In the gas phase, lutetium has an electron affinity of 0.24 eV as a free atom. The electron affinity of iron is 0.15 eV. In the gas phase, hafnium has an electron affinity of 0.18 eV as a free atom. Xenon has no positive electron affinity: its atomic anion is unbound. Chromium's electron affinity is 0.68 eV. The measured electron affinity of chlorine is 3.61 eV. Tables give the electron affinity of indium as 0.38 eV. Barium's electron affinity is 0.14 eV. The electron affinity of aluminum is 0.43 eV. The electron affinity of silicon is 1.39 eV.